[DFT-r2SCAN] nickel dioxide in Pnnm, #58: calculated band gap = 0.0 eV
[DFT-PBEsol] hexagonal cadmium sulfide, under an applied pressure of 4.5 GPa: lowest optical phonon at the zone centre (negative if imaginary) = 27.02 cm⁻¹
[DFT-HSE06] AgScTe2 in P3m1, #156: formation energy = -1.0 eV/atom
[HSE06@PBE] rutile GeO2 in P42/mnm, at 3 GPa: calculated smallest direct gap = 3.575 eV; vs observed: GeO2 (rutile, P42/mnm) at ambient pressure: band gap = 4.6 eV (single crystal, spectroscopic ellipsometry)
[EAM (force field)] purple plague (AuAl2), (110) plane strained biaxially by +1.6%: energy relative to the unstrained cell = -12.67 meV/atom, mean in-plane stress, positive in tension = -4.978 GPa
[DD-RSH-CAM with spin-orbit coupling] alpha-Hg3S2Cl2: calculated band gap = 3.9 eV; vs observed: optical gap = 3.2 eV
[DFT-PBE] vanadium in Im-3m, #229, (110) plane strained biaxially by -0.75%: density of states within about 0.2 eV of the Fermi level = 1.789 states/eV per atom, mean Fermi velocity = 3.902 10⁵ m/s, Drude plasma energy (mean over directions) = 8.130 eV, resistivity times mean free path, ρλ (mean over directions) = 3.443 10⁻¹⁶ Ω m², energy relative to the unstrained cell = 0.901 meV/atom, mean in-plane stress, positive in tension = -1.296 GPa; vs observed: unstrained V (Im-3m): plasma energy = 5.29 eV (from infrared Drude fit, optical)
[r2SCAN+rVV10] Ce3O3Br2 in P4/nmm: density = 6.33 g/cm³, energy above competing phases = 30 meV/atom, cohesive energy = 6.20 eV/atom
[VASP (PBEsol with hybrid band edges)] Na-doped SnSe (10^17.2 cm⁻³) grown at 450 °C with an anion share of 1: log10 of the holes per cm³ = 18.80, log10 of the compensating charge per cm³ = 13.37, supersaturation = -0.562 eV
[GLLB-SC] ordered In0.5Sc0.5N in P3m1, #156, (0001) plane strained biaxially by +2%: mean electron effective mass = 0.21 m_e
[r2SCAN+rVV10] Al2SnO(BO3)2 in R-3, #148: density = 3.08 g/cm³, energy above competing phases = 147 meV/atom, cohesive energy = 6.25 eV/atom
[r2SCAN+rVV10] KNbNiAs2 in I-4m2, #119: formation energy = -0.6 eV/atom
[strained cells' stresses (r2SCAN+rVV10)] AgCd2InSe4 in Pmn21, #31, temperature: 300, carriers: electrons, doping: 19: longitudinal modulus, as AMSET was given it = 71 GPa
[r2SCAN+U] LiZnCoF6 in P42nm, #102: largest atomic moment = 3.14 μB, magnetisation = 0.00 T, lead of parallel spins over the best other order = -2 meV per magnetic atom
[r2SCAN, from the optical spectrum] YMg2Pt in Fm-3m: plasma energy of the free electrons = 4.33 eV
[PET-MAD, in a cluster expansion on structures that the potential relaxed and DFT didn't] ZrSCl in Pmmn, #59, pair: Cl S (remark: or higher): disordering temperature by a learned potential's cluster expansion = 4000 K, temperature of full disorder by a learned potential's cluster expansion = 4000 K